DFT results

| Formula | Symmetry | System | Functional | Result | measured |
|---|---|---|---|---|---|
| CaO6 | Fddd | - | DFT-r2SCAN | calculated direct gap Eg^dir 1.70 eV | - |
| OH2I2 | P21 | no spin | r²SCAN+D4 | calculated direct gap Eg^dir 1.72 eV | - |
| demicheleite-(I) (BiSI) | No. 62 | - | DFT-HSE06 | calculated direct gap Eg^dir 2.50 eV | smallest direct gap = 1.63 eV (room-temperature photoluminescence peak) |
| orthorhombic AgYS2 | No. 62 | - | DFT-HSE06 | calculated direct gap Eg^dir 3.16 eV | - |
| CsHgSF | C2/m | - | DFT-HSE06 | calculated direct gap Eg^dir 3.72 eV; volumetric mass density 4.63 g/cc; decomposition energy ΔEd (compound minus competing phases) 42 meV/atom | - |
| trigonal Y2GeCl2 | No. 164 | - | HSEsol | calculated direct gap Eg^dir 0.96 eV; volumetric mass density 3.98 g/cc | - |
| monticellite (MgCaSiO4) | No. 62 | - | DFT-r2SCAN | calculated direct gap Eg^dir 5.46 eV | - |
| tetragonal Zn4BAsO4 | No. 82 | - | DFT-HSE06 | calculated direct gap Eg^dir 2.13 eV | - |
| orthorhombic PtTl2S2 | No. 71 | - | DFT-HSE06 | calculated direct gap Eg^dir 0.66 eV | - |
| orthorhombic Hf2BiAgO6 | No. 26 | - | DFT-HSE06 | calculated direct gap Eg^dir 3.92 eV | - |
| BaAuH | P-6m2 | - | DFT-HSE06 | calculated direct gap Eg^dir 2.75 eV | - |
| La2NCl3 | Ibam | - | r²SCANh | calculated direct gap Eg^dir 4.47 eV; volumetric mass density 4.47 g/cc; decomposition energy ΔEd (compound minus competing phases) -87 meV/atom | - |
| rhombohedral MgPbP2S6 | No. 146 | - | DFT-HSE06 | calculated direct gap Eg^dir 3.60 eV | - |
| SrCuSF | Cmcm | - | DFT-HSE06 | calculated direct gap Eg^dir 2.16 eV | SrCuSF (P4/nmm): band gap = 3.1 eV |
| BiGaO3 | R3c | - | DFT-HSE06 | calculated direct gap Eg^dir 4.57 eV; volumetric mass density 8.90 g/cc; decomposition energy ΔEd (compound minus competing phases) 74 meV/atom | - |
| tetragonal FeCuS2 | No. 111 | - | DFT-r2SCAN | calculated direct gap Eg^dir 0.87 eV | FeCuS2 (I-42d): smallest direct gap = 0.76 eV (film, spectroscopic ellipsometry) |
| monoclinic Ti2Li3Na5S8 | No. 15 | - | r²SCANh | calculated direct gap Eg^dir 3.40 eV; volumetric mass density 2.18 g/cc; decomposition energy ΔEd (compound minus competing phases) -12 meV/atom | - |
| Cs3Sc2Cl9 | R-3c | - | DFT-HSE06 | calculated direct gap Eg^dir 5.40 eV | - |
| monoclinic Li2SiO3 | No. 9 | - | r²SCAN0 | calculated direct gap Eg^dir 8.59 eV; volumetric mass density 2.59 g/cc; decomposition energy ΔEd (compound minus competing phases) 40 meV/atom | Li2SiO3 (Cmc21): density = 2.52 g/cm³ (298 K) |
| monoclinic Cs3PuO4(OH)2·3H2O | No. 15 | - | r²SCAN+rVV10 | calculated direct gap Eg^dir 2.37 eV | - |
| orthorhombic ZrBaSe3 | No. 70 | - | DFT-HSE06 | calculated direct gap Eg^dir 2.25 eV | - |
| cubic double perovskite MoFeBa2O6 | - | - | r²SCAN+U | calculated direct gap Eg^dir 0.80 eV | - |
| NaCrVF6 | P312 | - | r²SCAN+U | calculated direct gap Eg^dir 2.33 eV | - |
| orthorhombic NaGe2N3 | No. 36 | - | DFT-r2SCAN | calculated direct gap Eg^dir 3.23 eV | - |
| cubic NiMgSrH4 | No. 198 | - | DFT-HSE06 | calculated direct gap Eg^dir 2.93 eV | - |
| tetragonal HgRb2Cl4 | No. 139 | - | DFT-HSE06 | calculated direct gap Eg^dir 3.86 eV; calculated energy gap including spin-orbit interaction 2.45 eV | - |
| monoclinic KSi2N3 | No. 15 | - | DFT-HSE06 | calculated direct gap Eg^dir 5.26 eV; volumetric mass density 3.13 g/cc; decomposition energy ΔEd (compound minus competing phases) 14 meV/atom | - |
| rhombohedral ThBi2B2O8 | No. 166 | - | DFT-HSE06 | calculated direct gap Eg^dir 4.52 eV | - |
| KCoO2 | I-42d | - | PBE+U | calculated direct gap Eg^dir 1.24 eV | - |
| tetragonal SnCdK2Te4 | No. 121 | - | DFT-HSE06 | calculated direct gap Eg^dir 1.69 eV | - |
| rhombohedral MgPb2TeO6 | No. 146 | - | DFT-HSE06 | calculated direct gap Eg^dir 4.38 eV | - |
| rhombohedral Cu3Cs3P2 | No. 166 | - | DFT-HSE06 | calculated direct gap Eg^dir 2.06 eV; volumetric mass density 4.58 g/cc; decomposition energy ΔEd (compound minus competing phases) -55 meV/atom | - |